| compound | symmetry | system | theory | remark | result | measured |
|---|---|---|---|---|---|---|
| Hg₃K₂Ge₂S₈ | C2 | - | r2SCAN+rVV10 | - | formation energy -0.66 eV/atom | - |
| Al₂ZrGe (110) | I4/mmm | - | DFT (r2SCAN) | - | WF 4.10 eV | - |
| cubic silicon diarsenide | - | - | HSE06+D3 | - | volume 17.4 Å³/atom | volume 18.21 Å³/atom (diffraction) |
| NbSrRbS₄ | P2₁/m | - | r2SCAN+rVV10 | elastically unstable | stiffness coefficient c11 45.3 GPa; stiffness coefficient c12 10.4 GPa; stiffness coefficient c13 15.2 GPa; stiffness coefficient c22 40.4 GPa; stiffness coefficient c23 8.3 GPa; stiffness coefficient c33 36.1 GPa | - |
| GaSc₄SiC₂ | P6̄m2 | - | DFT (r2SCAN) | - | real dielectric function ε_1(633 nm) -2.4; imaginary permittivity ε″ at 633 nm 15 | - |
| SrAl₂Si₂O₈ (strontium aluminosilicate) | P3̄c1 | - | r2SCAN shifted to the HSE06 gap | - | static index of refraction (electronic only) 1.55; high-frequency relative permittivity 2.41; real refractive index (589 nm) 1.56; Δn (long-wavelength limit) 0.006; birefringence Δn at 589 nm 0.006; V_d 76 | SrAl2Si2O8 (phase not stated): refractive index 1.582 (at 589 nm, middle principal value, synthetic fibres, feldspar structure uncertain) |
| AuV₄C₂S (112̄0) | P6̄m2 | 6.0 Å thin film | DFT-PBEsol | - | surface energy σ 2.51 J m-2 | - |
| AlVO₄ (aluminium vanadate) | C2/m | p-type carriers | HSE06 with spin–orbit coupling | - | maximum power factor per unit relaxation time (PF/τ) at 300 K 24 ×10¹⁰ W/(m K² s); maximum power factor per unit relaxation time (PF/τ) at 600 K 35 ×10¹⁰ W/(m K² s); maximum power factor per unit relaxation time (PF/τ) at 900 K 41 ×10¹⁰ W/(m K² s) | - |
| La₃B₂N₃ | P2/m | - | DFT (r2SCAN) | - | electric field gradient V_zz at B -2.17 ×10²¹ V/m²; quadrupole asymmetry parameter for boron 0.24; modulus of the boron nuclear quadrupole coupling e²Qq/h 2.13 MHz; highest nuclear quadrupole resonance frequency of boron 1.08 MHz | - |
| Na4NdSm3Se8 | R-3m | - | r2SCAN+rVV10 shifted to the HSE06 gap | 4f levels left out | theoretical energy difference ΔE (absorption onset minus band gap) 0.78 eV; direct absorption onset at α = 10 μm⁻¹ 3.37 eV; direct absorption coefficient at 589 nm 0.00 per μm; η_max of an ideal 0.5 μm thick solar cell (direct transitions only) 1.8 % | - |
| double perovskite NbScBa₂O₆ | - | - | Boltzmann equation in the hybrid HSE06 | - | wave-like tunneling fraction of κ_L at 300 K from the Boltzmann transport equation with HSE06 7.49 %; highest-to-lowest directional ratio of lattice thermal conductivity κ_l at 300 K obtained by solving the BTE with HSE06 1.00; κ_L along the lowest-κ_L direction (HSE06, 300 K) 6.60 W m⁻¹ K⁻¹; mean frequency-normalised phonon linewidth at 300 K from HSE06 Boltzmann transport 2.33 %; average lattice thermal conductivity at 300 K from the Boltzmann transport equation (HSE06) 6.60 W m⁻¹ K⁻¹ | - |
| IrFe₂W | I4̄m2 | - | DFT (r2SCAN) | - | reflectivity (450 nm) 57 %; reflectivity (550 nm) 57 %; reflectivity (633 nm) 57 %; reflectivity (650 nm) 57 % | - |
| L12 PbPd₃ | - | - | DFT (r2SCAN) | - | unscreened Drude plasma energy 1.81 eV; lowest bulk plasmon energy 20.70 eV; −ε_1/ε_2 at 633 nm 0.43; fraction of incident sunlight absorbed by an opaque specimen 34 %; luminous transmittance of a 10 nm thick film 14 %; average interband ε₂ between 800 and 2500 nm 43 | - |
| GaCuPtMn | F4̄3m | - | DFT (r2SCAN) | - | dip position in the reflection spectrum 460 nm; dip reflectivity R_dip 35 % | - |
| P6₃/mmc Dy(101̄0) grown on F4̄3m GaAs(100) | - | - | r2SCAN+rVV10 | - | minimum interfacial distance 2.78 angstrom | - |
| Pd₉CoHf₂ | P4/mmm | - | BEEF-vdW | - | magnetization M 0.23 μ_B/atom | - |